Calculated properties

BiCa₅LiS₂F₁₀ (#107) was studied in HSE06 with spin-orbit coupling, where its HSE06 spin splitting at the conduction band minimum equals 244 meV, its linear-in-k spin-splitting parameter of the conduction band edge from HSE06 equals 3.83 eV Å, its relative weight of the Rashba component in the HSE06 conduction-band-edge spin texture equals 50 %, its single-axis share of the spin texture at the conduction band minimum in HSE06 equals 100 %, its overall single-axis fraction of the CBM spin texture (HSE06) equals 50 % and its valley splitting at the valence band maximum (HSE06) equals 0.000 meV.
Within r2SCAN+rVV10, CrTlTe₂ (#166) is found to have an atomic volume of 28.1 Å3/atom.
Within r2SCAN+rVV10, a film of trigonal GeO₂ (101̄1) on monoclinic HgCdO₂ (111̄) is found to have a minimum distance across the interface d_min of 1.79 Å.
Within r2SCAN, from the optical spectrum, Y₃Te₃S (#214) is found to have a free-carrier plasma frequency ωp of 2.40 eV.
Electron transport in gallium niobate (#30) was studied in r2SCAN + spin-orbit coupling, where its peak thermoelectric power factor per relaxation time at 300 K equals 25 ×10¹⁰ W/(m K² s), its peak thermoelectric power factor per relaxation time at 600 K equals 30 ×10¹⁰ W/(m K² s) and its peak thermoelectric power factor per relaxation time at 900 K equals 28 ×10¹⁰ W/(m K² s).
Fe₂NbLiSiP (#129) was studied in r2SCAN meta-GGA, where its atomic volume equals 13.9 Å3/atom.
Within r2SCAN meta-GGA, MgSeO4 (Pnma) is found to have a ΔHf of -1.56 eV per atom. When MgSeO4 (phase not stated) is measured, the formation enthalpy is -968.51 kJ/mol (298 K).
ordered AlSb₀.₇₅As₀.₂₅ (#121) was studied in HSE06 hybrid DFT, where its calculated band gap Eg equals 1.67 eV.
PtRbP (#187) was studied in r2SCAN+rVV10, where its density of states at the Fermi level equals 0.78 per eV per atom.
monoclinic HfS₃ (001) on a cubic YN (100) substrate was studied in r2SCAN+rVV10 with HSE06 band edges, where its valence band offset ΔEv (positive if lower in YN) equals -1.36 eV and its conduction band offset ΔEc (positive if lower in YN) equals -0.49 eV.
Within DSH, Na2FeC5N6H4O3 (Pnnm) (-3% biaxial strain in the (001) plane) is found to have a calculated band gap Eg of 6.02 eV. Measurements on unstrained Na2FeC5N6H4O3 (Pnnm) find an optical gap of 2.45 eV (single crystal, along a, 100 K, polarized absorption).
Within HISS, Rh₆Ti₂B (111) (#225) (d_slab = 13.5 Å) is found to have a calculated band gap Eg of 0.00 eV.
Within r2SCAN+rVV10 with HSE06 band edges, rhombohedral MnTiO₃ (0001) on an orthorhombic OsP₂ (010) substrate is found to have a valence band offset ΔEv (positive if lower in OsP₂) of 0.227 eV and a conduction band offset ΔEc (positive if lower in OsP₂) of 2.21 eV.
Within r2SCAN+U, Ni₃MoO₁₀Te₂ (#19) is found to have a compression modulus of 54 GPa.
Within r2SCAN+rVV10, KOsH2Br8 (P-1) is found to have a nearest-neighbour bond length d(H–Br) of 1.46 Å, a nearest-neighbour bond length d(Os–Br) of 2.46 Å and a nearest-neighbour bond length d(K–Br) of 3.24 Å.
Ru₅ZrSc₂Si₂ (#127) was studied in r2SCAN meta-GGA, where its imaginary part of the interband dielectric function at 3 eV equals 20 and its imaginary part of the interband dielectric function at 5 eV equals 14.
U₂MgBa₃O₉ (#164) was studied in r2SCAN+U shifted to the HSE06 gap, where its direct absorption onset at α = 1 μm⁻¹ equals 5.06 eV, its calculated optical absorption onset relative to Eg equals 1.26 eV, its direct absorption onset at α = 10 μm⁻¹ equals 5.26 eV, its α_direct at λ = 589 nm equals 0.00 per μm and its theoretical maximum power conversion efficiency of a 0.5 μm thick solar cell from direct absorption equals 0.1 %.
In₃HoNd₂Te₆ (#12) was studied in r2SCAN+rVV10, where its nearest-neighbour bond length d(Ho–Te) equals 3.08 Å, its nearest-neighbour bond length d(Nd–Te) equals 3.16 Å and its nearest-neighbour bond length d(In–Te) equals 3.35 Å.
Cu₃Ba₂P₄ (#72) was studied in r2SCAN meta-GGA, where its L* equals 69, its a* coordinate in CIELAB color space equals -3, its CIELAB b* equals 0.00 and its CIE 1976 a,b chroma equals 3.
Within r2SCAN meta-GGA, SrBa₂ (#164) is found to have a fractional change in magnetic moment per fractional change in volume of 0.34 and a bulk modulus of 9.2 GPa.
CuYF₄ (#125) was studied in r2SCAN meta-GGA, where its atomic volume equals 13.1 Å3/atom.
Within HSE06 hybrid DFT, C₆H₁₀CuN₂O₆S (#2) is found to have a calculated band gap Eg of 3.59 eV.
Within r2SCAN+rVV10, U₂CrRb₂Se₆ (#12) is found to have a net magnetization of 0.73 μ_B/atom.
Within r2SCAN meta-GGA, B₃As₂Sb (#119) (pressure: 2.5 GPa) is found to have a lowest q = 0 optical phonon frequency ν_opt (minus sign if imaginary) of 139.7 1/cm, an average κL at 300 K of 327.8 W/(m K), a basal-plane (⊥ c) lattice thermal conductivity at T = 300 K of 399.5 W/(m K) and an average lattice thermal conductivity of the isotopically pure crystal at 300 K of 407.1 W/(m K).
Within r2SCAN+rVV10, tetragonal CuAlSe₂ (110) on a cubic Ge (110) substrate (remark: not checked against measurements) is found to have a valence band offset ΔEv (positive if lower in Ge) of -0.81 eV and a conduction band offset ΔEc (positive if lower in Ge) of 0.34 eV.
Within r2SCAN meta-GGA, NbCa₂O₃N (#36) is found to have a C44 of 52.6 GPa, a C55 of 61.4 GPa and a C66 of 60.9 GPa.
Within r2SCAN+U, Cr₂CuSrO₈ (#2) is found to have a net magnetization of 0.08 μ_B/atom.
tetragonal barium titanate (-2.4% strain applied along the [110] axis) was studied in HSE06 hybrid DFT, where its calculated Eg (direct) equals 3.572 eV. Experiment gives unstrained BaTiO3 (P4mm) a smallest direct gap of 3.05 eV (298 K, optical absorption).
Within r2SCAN+rVV10 with HSE06 band edges, a magnesium vacancy in ordered Mg₀.₂₅Hg₀.₇₅Se (#215) (remark: further charges may be stable) is found to have a (+2/+4) transition level above the valence band of 0.12 eV, a (+2/+4) transition level below the conduction band of 0.65 eV, a (0/+2) transition level above the valence band of 0.40 eV, a (0/+2) transition level below the conduction band of 0.37 eV, a (-2/0) transition level above the valence band of 0.46 eV and a (-2/0) transition level below the conduction band of 0.30 eV.
Within r2SCAN+rVV10, C₁₀H₈Cl₂MnN₂ (#50) is found to have a first-order pressure coefficient of the electronic gap of -111 meV/GPa, a calculated hydrostatic deformation potential of the gap (dE_g/dlnV) of 2.39 eV, a calculated volume deformation potential of the minimum direct band gap of 2.35 eV, a fractional change in magnetic moment per fractional change in volume of 0.04 and a bulk modulus of 21.5 GPa.
Al4B3Sb7 (Imm2) was studied in r2SCAN meta-GGA, where its ΔHf equals 0.14 eV per atom.
Within r2SCAN meta-GGA, PtNi₂Se₄ (#2) is found to have a ρλ along the worst axis of 23.8 ×10⁻¹⁶ Ω m².